DFT results

r²SCAN+rVV10 with HSE06 band edges predicts that hexagonal magnesium(101̄1) on a zircon-type hafnium silicate (100) substrate (remark: this method failed a lab check: a barrier's change between two metals on one substrate) has a barrier height Φ_Bn of 1.87 eV and a barrier height Φ_Bp of 5.42 eV.

r²SCAN shifted to the HSE06 gap gives BaCa2ZnO4 [Cmcm] a static refractive index n(0) of 1.89, an electronic part of the relative permittivity (ε_el) of 3.57, a n(589 nm) of 1.92, a double refraction at long wavelengths of 0.027, an optical birefringence at 589 nm of 0.029 and an Abbe number of 37.

r²SCAN gives a (331)-oriented dinickel boride surface [Fm3̄m, #225] (nonmagnetic calculation) a surface formation energy of 2.28 J m-2.

r²SCAN + spin-orbit coupling predicts that hole carriers in Ni₂W(CN)₈ [I4/mcm, #140] (remark: The undoped crystal's own electrons and holes change the coefficient by 10 μV/K or more up to 10¹⁸ per cm³ at 900 K, and the second set's often at heavier doping and lower temperature too. Those values hang on the gap, and on giving electrons and holes the same relaxation time. r2SCAN usually makes a gap too narrow) has a thermopower S with 1e+18 carriers/cm³ at 900 K of 593 uV/K, a thermopower S with 1e+19 carriers/cm³ at 900 K of 463 uV/K and a thermopower S with 1e+20 carriers/cm³ at 900 K of 266 uV/K.

r²SCAN+rVV10 predicts that Mg3CdSe4 [P-43m] has a dν/dP of the highest-wavenumber mode of 7.2 cm-1/GPa, a Grüneisen parameter of the highest-frequency mode of 1.22, a minimum mode Grüneisen parameter for frequencies at or above 50 cm-1 of -2.3 and a B_0 of 51 GPa.

MS-PBEl predicts that a (10-10) film of Y3CuAl5 (about 12 Å thick (on the ordered crystal's own axes)) has an electron work function of 3.30 eV.

r²SCAN predicts that H in an interstitial position (Hᵢ) in LaMo₆Te₈ [R3̄, #148] has an E_bind (single H interstitial) of 0.06 eV, an excess volume of the cell with one added H atom over the pristine cell of 0.9 Å³ and a Δμ_tot of the cell upon incorporation of a single H atom of 0.00 μB.

r²SCAN+U gives Rb₂NpCl₆ [Fm3̄m, #225] a m(Np) of 2.86 μB.

r²SCAN predicts that a (211)-oriented Bi₁₃O₂₀ surface [I23, #197] has a surface formation energy of 0.46 J m-2.

r²SCAN+rVV10 predicts that amorphous Si50Al37Mg13 oxide (remark: a learned potential made the glass) has a dens. of 2.59 g/cm3.

r²SCAN+rVV10 predicts that Zn2SnN3 [Cmc21] has a majority-minus-minority spin polarisation of the current of 0.00 %, a root mean square Fermi velocity of 2.96 10⁵ m/s, a ħω_p (minimum over directions) of 2.17 eV, a ρλ product of 19.7 10⁻¹⁶ Ω m², a best-axis ρλ product of 14.2 10⁻¹⁶ Ω m² and a (ρλ)_max (worst axis) of 34.4 10⁻¹⁶ Ω m².

HSE06 + spin-orbit coupling gives hole carriers in Sn₅Se₇ [C2/m, #12] a thermopower S with 1e+20 carriers/cm³ at 900 K of 15 uV/K and a thermopower S with 1e+21 carriers/cm³ at 900 K of 25 uV/K.

r²SCAN predicts that AgBiCr2O8 [I-4] has a dE_g/dP of -13.4 meV/GPa, a calculated change in band gap per unit volumetric strain of 1.31 eV, a calculated direct-gap volume deformation potential a_V of 1.26 eV and a hydrostatic bulk modulus of 97.6 GPa.

r²SCAN gives zircon-type gadolinium orthovanadate a hole effective mass m_h* in the (001) plane of 3.9 m_0 and a m_h* along c of 7.9 m_0.

r²SCAN gives Y₃Zn₃Ge₂ [Cmcm, #63] an Y 4d orbital occupancy per atom of 2.3, a band center ε_4d − E_F of occupied Y states of -2.01 eV, a Zn 3d orbital occupancy per atom of 9.9, a band center ε_3d − E_F of occupied Zn states of -7.44 eV, a Ge 4s orbital occupancy per atom of 1.5 and a band center ε_4s − E_F of occupied Ge states of -8.91 eV.

GGA-PBEsol gives TiV2SiC4 [P3m1] (on the lattice of TiMo2SiC4) a DOS within ~0.2 eV of E_F of 0.533 states/eV per atom.

r²SCAN predicts that Sc2AgAl [Fm-3m] has a ħω_p of 3.51 eV, a r.m.s. Fermi speed of 4.10 ×10⁵ m/s and a bulk resistivity × electron mean free path of 17.1 ×10⁻¹⁶ Ω m².

r²SCAN gives manganese monogermanide [P6₃/mmc, #194] an elastic stiffness constant C11 of 115 GPa, an elastic stiffness constant C12 of 77.6 GPa, an elastic stiffness constant C13 of 77.9 GPa, an elastic stiffness constant C33 of 149 GPa and an elastic stiffness constant C44 of 98.4 GPa.

r²SCAN predicts that Sc₃Cu [Cmcm, #63] has a magnetic moment per atom of 0.32 μB/atom.

r²SCAN+rVV10 with HSE06 band edges predicts that a cubic sodium bromide (110)/orthorhombic zinc orthostannate (010) [spinel (110)] junction has an E_v(film) - E_v(substrate) of -0.273 eV and an E_c(film) - E_c(substrate) of 2.25 eV.

r²SCAN+U predicts that Mg4FeO5 [P-1] has an elastic stiffness constant C24 of 4.1 GPa, an elastic stiffness constant C25 of 3.2 GPa, an elastic stiffness constant C26 of -5.9 GPa, an elastic stiffness constant C34 of 18.0 GPa, an elastic stiffness constant C35 of -7.3 GPa and an elastic stiffness constant C36 of -3.3 GPa.

r²SCAN+rVV10 gives the fluorite-type nickel disilicide (110)/monoclinic alumina(100) interface (remark: this method failed a lab check: work of separation) an interfacial work of separation of 0.38 J m-2.

r²SCAN with HSE06 band edges gives B replacing Si (B_Si) in orthorhombic distrontium silicide (at the defect's most favorable μ limit) an E_f(q = +3, E_F = E_VBM) of 1.61 eV, an E_f(q = +2, E_F = E_VBM) of 1.33 eV, an E_f(q = +1, E_F = E_VBM) of 1.90 eV, an E_f(q = 0, E_F = E_VBM) of 2.25 eV and an E_f(q = -1, E_F = E_VBM) of 2.95 eV.

As measured, Na2B2Se7 (C2/c) has a volume of 23.54 Å³/atom (diffraction). r²SCAN gives Na₂B₂Se₇ [C2/c, #15] a volume of 24.0 A^3/atom.